NbY$_3$O$_7$ in C222$_1$, #20 / r²SCAN / largest longitudinal e 0.25 C/m² / largest longitudinal d 1.8 pC/N / largest shear d 9.1 pC/N / size of hydrostatic d 0.0 pC/N / largest longitudinal g 7.5 mV m/N / largest thickness coupling k2 0.1 %
Ti2PdAl3 in R-3m / r²SCAN / lowest optical phonon at the zone centre (negative if imaginary) 116.0 cm⁻¹
Pt$_2$La$_7$S$_2$ in Imm2, #44 / r²SCAN / electrons per atom (filled shells, S 3p) 4.6 / band centre from the Fermi level (filled shells, S 3p) -4.43 eV
MoTi$_4$ZrN$_6$ in P3m1, #156 / optPBE-vdW / density of states within about 0.4 eV of the Fermi level 0.493 states/eV per atom
Pt$_4$Rh$_5$CuRu$_{10}$ in Pm, #6, near configuration / HSE06 / density of states within about 0.4 eV of the Fermi level 0.872 states/eV per atom
CrTe5 in Cmmm / PBEsol / formation energy 0.01 eV per atom
Cmce BaB$_2$Se$_6$(001) with an I4/mmm Ba$_2$SnO$_4$(001) overlayer / r²SCAN+rVV10 with HSE06 band edges / valence offset (film less substrate) 0.76 eV / conduction offset (film less substrate) 2.59 eV
FeCa$_2$SbO$_6$ in P2$_1$/c, #14 / r²SCAN+U / elastic constant (C46) 3.0 GPa
CaNi8In3 in R3m / r²SCAN / states at the Fermi level 0.83 per eV per atom
dolomite-type barium titanium borate, Be-on-B substitution (BeB) / r²SCAN with HSE06 band edges (remark: further charges may be stable; The perfect crystal gains by a distortion that a defect or a carrier set off in another calculation, so it is probably unstable at 0 K, and these numbers are for the undistorted form) / transition level above valence band (0/-1) 1.04 eV / transition level below conduction band (0/-1) 3.20 eV
Ir$_2$Ag$_3$LiO$_6$ in C2/m, #12 / r²SCAN / volume 12.7 Å³ per atom [measured: volume 12.60 Å³/atom (298 K, diffraction)]
Zn$_2$Mg$_7$Ba$_3$ in R-3m, #166 / r²SCAN / electrons per atom (filled shells, Ba 5p) 6.0 / band centre from the Fermi level (filled shells, Ba 5p) -14.11 eV / electrons per atom (filled shells, Zn 3d) 10 / band centre from the Fermi level (filled shells, Zn 3d) -7.45 eV
AgRhS2 in R-3m / PBEsol (remark: without LO-TO splitting) / highest zone-center phonon frequency 405 cm⁻¹
amorphous 55Ta$_{2}$O$_{5}$·35.7TiO$_{2}$·9.3BaO / r²SCAN+rVV10 (remark: a learned potential made the glass) / density 6.73 g/cm³
marrite (PbAgAsS$_3$), As-site vacancy (VAs), defect formation energy minimized over growth conditions / r²SCAN with HSE06 band edges / formation energy with Fermi level at valence band top (charge +2) -0.17 eV / formation energy with Fermi level at valence band top (charge +1) -0.02 eV / formation energy with Fermi level at valence band top (charge 0) 1.30 eV / formation energy with Fermi level at valence band top (charge -1) 2.22 eV / formation energy with Fermi level at valence band top (charge -3) 4.70 eV
Rh$_3$LaSb in Cmcm, #63 / r²SCAN / mean Bader charge (La) 1.50 e / mean Bader charge (Rh) -0.59 e / mean Bader charge (Sb) 0.26 e